Simulation summary

According to r²SCAN, CaIrGe2 (space group Cmcm) (remark: metallic, and in good metals electrons carry most of the heat) has a K/G of 2.02, a longitudinal wave velocity of 3.92 km s⁻¹, a S-wave velocity V_S of 2.14 km s⁻¹, a mean sound velocity v_m of 2.39 km s⁻¹, a Debye temperature of 266 K and a κ_min of 0.64 W m⁻¹ K⁻¹.
According to r²SCAN, rhombohedral K2PbO6H6 (space group #148) has a K/G of 2.41, a longitudinal wave velocity of 3.85 km s⁻¹, a S-wave velocity V_S of 1.99 km s⁻¹, a mean sound velocity v_m of 2.23 km s⁻¹, a Debye temperature of 299 K and a κ_min of 0.89 W m⁻¹ K⁻¹.
According to r²SCAN, orthorhombic In5PdSc6 (space group #65) (remark: metallic, and in good metals electrons carry most of the heat) has a K/G of 2.43, a longitudinal wave velocity of 4.43 km s⁻¹, a S-wave velocity V_S of 2.29 km s⁻¹, a mean sound velocity v_m of 2.56 km s⁻¹, a Debye temperature of 274 K and a κ_min of 0.65 W m⁻¹ K⁻¹.
According to r²SCAN, hexagonal Sn6V6Y (space group #191) (remark: metallic, and in good metals electrons carry most of the heat) has a K/G of 1.46, a longitudinal wave velocity of 5.67 km s⁻¹, a S-wave velocity V_S of 3.39 km s⁻¹, a mean sound velocity v_m of 3.75 km s⁻¹, a Debye temperature of 423 K and a κ_min of 0.99 W m⁻¹ K⁻¹. Experiment gives it a Debye temperature of 400 K (single crystal, calorimetric, T^3 term of low-temperature heat capacity in 30 kOe).
According to r²SCAN, MgRuP (space group Pnma) (remark: metallic, and in good metals electrons carry most of the heat) has a K/G of 2.07, a longitudinal wave velocity of 6.62 km s⁻¹, a S-wave velocity V_S of 3.59 km s⁻¹, a mean sound velocity v_m of 4.00 km s⁻¹, a Debye temperature of 488 K and a κ_min of 1.3 W m⁻¹ K⁻¹.
At the r²SCAN level, hexagonal Zr8Hf (space group #191) (remark: metallic, and in good metals electrons carry most of the heat) shows a K/G of 1.85, a longitudinal wave velocity of 4.85 km s⁻¹, a S-wave velocity V_S of 2.72 km s⁻¹, a mean sound velocity v_m of 3.02 km s⁻¹, a Debye temperature of 317 K and a κ_min of 0.71 W m⁻¹ K⁻¹.
At the r²SCAN level, La2Au4Zn5 (space group Fmmm) (remark: metallic, and in good metals electrons carry most of the heat) shows a K/G of 2.69, a longitudinal wave velocity of 3.73 km s⁻¹, a S-wave velocity V_S of 1.86 km s⁻¹, a mean sound velocity v_m of 2.08 km s⁻¹, a Debye temperature of 228 K and a κ_min of 0.56 W m⁻¹ K⁻¹.
At the r²SCAN level, tetragonal CaSr4O5 (space group #87) shows a K/G of 1.55, a longitudinal wave velocity of 6.18 km s⁻¹, a S-wave velocity V_S of 3.64 km s⁻¹, a mean sound velocity v_m of 4.03 km s⁻¹, a Debye temperature of 471 K and a κ_min of 1.2 W m⁻¹ K⁻¹.
At the r²SCAN level, monoclinic PdAg2O2 (space group #12) shows a K/G of 4.64, a longitudinal wave velocity of 3.89 km s⁻¹, a S-wave velocity V_S of 1.59 km s⁻¹, a mean sound velocity v_m of 1.80 km s⁻¹, a Debye temperature of 225 K and a κ_min of 0.69 W m⁻¹ K⁻¹.
According to r²SCAN, trigonal Bi2PdRh (space group #164) (remark: metallic, and in good metals electrons carry most of the heat) has a K/G of 3.31, a longitudinal wave velocity of 3.60 km s⁻¹, a S-wave velocity V_S of 1.67 km s⁻¹, a mean sound velocity v_m of 1.88 km s⁻¹, a Debye temperature of 200 K and a κ_min of 0.49 W m⁻¹ K⁻¹.
According to r²SCAN, tetragonal AlInMnS4 (space group #82) has a K/G of 1.91, a longitudinal wave velocity of 4.47 km s⁻¹, a S-wave velocity V_S of 2.48 km s⁻¹, a mean sound velocity v_m of 2.76 km s⁻¹, a Debye temperature of 289 K and a κ_min of 0.65 W m⁻¹ K⁻¹.
According to r²SCAN, tetragonal Ni2MgLa3 (space group #123) (remark: metallic, and in good metals electrons carry most of the heat) has a K/G of 3.55, a longitudinal wave velocity of 3.31 km s⁻¹, a S-wave velocity V_S of 1.50 km s⁻¹, a mean sound velocity v_m of 1.69 km s⁻¹, a Debye temperature of 171 K and a κ_min of 0.41 W m⁻¹ K⁻¹.
At the r²SCAN level, troilite FeS shows a K/G of 2.88, a longitudinal wave velocity of 5.06 km s⁻¹, a S-wave velocity V_S of 2.47 km s⁻¹, a mean sound velocity v_m of 2.77 km s⁻¹, a Debye temperature of 334 K and a κ_min of 0.91 W m⁻¹ K⁻¹. Experiment gives FeS (tetragonal anti-PbO type, P4/nmm) a Debye temperature of 257 K (single crystal, calorimetric, relaxation calorimetry).
According to r²SCAN, orthorhombic Y2BaO4 (space group #62) has a K/G of 1.96, a longitudinal wave velocity of 6.02 km s⁻¹, a S-wave velocity V_S of 3.32 km s⁻¹, a mean sound velocity v_m of 3.70 km s⁻¹, a Debye temperature of 441 K and a κ_min of 1.1 W m⁻¹ K⁻¹.
At the r²SCAN level, monoclinic Sc6AsP5 (space group #12) (remark: metallic, and in good metals electrons carry most of the heat) shows a K/G of 1.48, a longitudinal wave velocity of 7.26 km s⁻¹, a S-wave velocity V_S of 4.33 km s⁻¹, a mean sound velocity v_m of 4.79 km s⁻¹, a Debye temperature of 534 K and a κ_min of 1.2 W m⁻¹ K⁻¹.
According to r²SCAN, CoIr2Al4 (space group R-3m) (remark: metallic, and in good metals electrons carry most of the heat) has a K/G of 2.16, a longitudinal wave velocity of 5.52 km s⁻¹, a S-wave velocity V_S of 2.95 km s⁻¹, a mean sound velocity v_m of 3.30 km s⁻¹, a Debye temperature of 404 K and a κ_min of 1.1 W m⁻¹ K⁻¹.
According to r²SCAN, TiCrMn (space group Imma) (remark: metallic, and in good metals electrons carry most of the heat) has a K/G of 1.76, a longitudinal wave velocity of 6.20 km s⁻¹, a S-wave velocity V_S of 3.52 km s⁻¹, a mean sound velocity v_m of 3.92 km s⁻¹, a Debye temperature of 492 K and a κ_min of 1.3 W m⁻¹ K⁻¹.
At the r²SCAN level, Ti8CN2 (space group C2/m) (remark: metallic, and in good metals electrons carry most of the heat) shows a K/G of 1.97, a longitudinal wave velocity of 7.60 km s⁻¹, a S-wave velocity V_S of 4.18 km s⁻¹, a mean sound velocity v_m of 4.66 km s⁻¹, a Debye temperature of 581 K and a κ_min of 1.6 W m⁻¹ K⁻¹.
At the r2SCAN+U level, Ba(VO)2(HSeO3)2(SeO3)2 (space group P21/c) shows a K/G of 1.70, a longitudinal wave velocity of 4.35 km s⁻¹, a S-wave velocity V_S of 2.50 km s⁻¹, a mean sound velocity v_m of 2.77 km s⁻¹, a Debye temperature of 349 K and a κ_min of 0.93 W m⁻¹ K⁻¹.
According to r²SCAN, tetragonal GaZn7Ca2 (space group #115) (remark: metallic, and in good metals electrons carry most of the heat) has a K/G of 2.81, a longitudinal wave velocity of 4.12 km s⁻¹, a S-wave velocity V_S of 2.02 km s⁻¹, a mean sound velocity v_m of 2.27 km s⁻¹, a Debye temperature of 255 K and a κ_min of 0.65 W m⁻¹ K⁻¹.
According to r²SCAN, CaRhAl (space group Pnma) (remark: metallic, and in good metals electrons carry most of the heat) has a K/G of 2.87, a longitudinal wave velocity of 5.01 km s⁻¹, a S-wave velocity V_S of 2.44 km s⁻¹, a mean sound velocity v_m of 2.74 km s⁻¹, a Debye temperature of 304 K and a κ_min of 0.76 W m⁻¹ K⁻¹.
At the r2SCAN+rVV10 level, triclinic C7H8N2O4 (space group #2) shows a K/G of 2.35, a longitudinal wave velocity of 4.32 km s⁻¹, a S-wave velocity V_S of 2.25 km s⁻¹, a mean sound velocity v_m of 2.52 km s⁻¹, a Debye temperature of 356 K and a κ_min of 1.1 W m⁻¹ K⁻¹.
According to r²SCAN, Ta2Cr3Fe (space group R-3m) (remark: metallic, and in good metals electrons carry most of the heat) has a K/G of 2.61, a longitudinal wave velocity of 5.48 km s⁻¹, a S-wave velocity V_S of 2.76 km s⁻¹, a mean sound velocity v_m of 3.09 km s⁻¹, a Debye temperature of 386 K and a κ_min of 1.1 W m⁻¹ K⁻¹.
At the r²SCAN level, LiPrO2 (space group P21/c) shows a K/G of 1.85, a longitudinal wave velocity of 5.75 km s⁻¹, a S-wave velocity V_S of 3.22 km s⁻¹, a mean sound velocity v_m of 3.58 km s⁻¹, a Debye temperature of 457 K and a κ_min of 1.2 W m⁻¹ K⁻¹.